DFT results

HSE06 run on monoclinic NiO₈Ta₂Zn₂ (C2/c, #15) finished: theoretical least direct gap = 5.10 eV, theoretical band gap with spin-orbit coupling = 4.74 eV
HSE06+D3 run on orthorhombic Li₂S₂SiTe (Cmc2₁, #36) finished: theoretical least direct gap = 3.35 eV, theoretical band gap with spin-orbit coupling = 3.26 eV, density = 3.07 g/cm³, energy above competing phases = 23 meV/atom
HSE06 run on monoclinic Ba₂GeS₂Se₂ (P2₁/m, #11) finished: theoretical least direct gap = 2.87 eV, theoretical band gap with spin-orbit coupling = 2.83 eV
HSE06 run on monoclinic Hg₂In₃S₁₂ScSn₂ (C2/m, #12) finished: theoretical least direct gap = 1.93 eV
r²SCAN run on tetragonal ClCuLaNb₂O₇ (P4/mmm, #123) finished: theoretical least direct gap = 0.90 eV
HSE06 run on tetragonal magnesium germanium nitride (MgGeN₂) (I4̄2d, #122) finished: theoretical least direct gap = 4.00 eV, density = 4.44 g/cm³, energy above competing phases = 29 meV/atom [experiment: MgGeN2 (Pna21): band gap = 4.28 eV (film, optical transmittance), density = 4.41 g/cm³ (X-ray density, X-ray powder diffraction)]
HSE06 run on monoclinic Cl₈Fe₂Sr (C2/c, #15) finished: theoretical least direct gap = 3.60 eV
HSE06 run on monoclinic Au₂F₈Pt (P2₁/c, #14) finished: theoretical least direct gap = 2.60 eV, theoretical band gap with spin-orbit coupling = 2.02 eV
HSE06 run on monoclinic Br₃NPrY (C2/m, #12) (remark: 4f levels left out) finished: theoretical least direct gap = 3.41 eV
r2SCAN+rVV10 run on monoclinic C₂₂H₁₈Br₄O₄ (C2/m, #12) finished: theoretical least direct gap = 0.39 eV
r2SCAN+rVV10 run on KOsH2Cl8 (P-1) finished: theoretical least direct gap = 1.36 eV, theoretical band gap with spin-orbit coupling = 1.11 eV
HSE06 run on γ-aluminum trihydride finished: theoretical least direct gap = 4.55 eV, theoretical band gap with spin-orbit coupling = 4.39 eV [experiment: AlH3 (R-3c): optical gap = 3.72 eV (powder, UV-vis diffuse reflectance absorption edge)]
r²SCAN run on tetragonal Al₂GeN₄Zn (I4̄, #82) finished: theoretical least direct gap = 3.23 eV
HSE06 run on monoclinic Br₄Cl₂Cs₂Re (C2/m, #12) finished: theoretical least direct gap = 2.92 eV
HSE06 run on monoclinic Ca₂O₈Rh₃ (C2/m, #12) finished: theoretical least direct gap = 1.58 eV
r2SCAN+rVV10 run on orthorhombic zirconium triselenide (ZrSe₃) (Cmcm, #63) finished: theoretical least direct gap = 0.87 eV
HSE06 run on hexagonal H₁₃LiMg₄Os₂ (P6₃/mmc, #194) finished: theoretical least direct gap = 4.59 eV, theoretical band gap with spin-orbit coupling = 4.44 eV, theoretical least direct gap with spin-orbit coupling = 4.44 eV
HSE06 run on orthorhombic CoS₅Ta₂ (Cmcm, #63) finished: theoretical least direct gap = 0.78 eV
RPBE run on hetaerolite (zinc manganese oxide) finished: theoretical least direct gap = 1.18 eV [experiment: band gap = 1.7 eV (spinel, p-type)]
HSE06 run on rhombohedral NaNdTe₂ (R3̄m, #166) (remark: 4f levels left out) finished: theoretical least direct gap = 2.74 eV, theoretical band gap with spin-orbit coupling = 1.42 eV, theoretical least direct gap with spin-orbit coupling = 2.49 eV
HSE06 run on orthorhombic N₂SiTi (Pmma, #51) finished: theoretical least direct gap = 1.30 eV
HSE06 run on orthorhombic BaF₅Rh (P2₁2₁2₁, #19) finished: theoretical least direct gap = 4.10 eV, theoretical band gap with spin-orbit coupling = 4.00 eV
r²SCAN run on monoclinic ordered Ge₀.₃₁₂₅Si₀.₆₈₇₅ (Cm, #8) finished: theoretical least direct gap = 0.79 eV
HSE06 run on monoclinic Na₂Ni₂PaS₄ (C2/m, #12) finished: theoretical least direct gap = 0.90 eV, theoretical band gap with spin-orbit coupling = 0.86 eV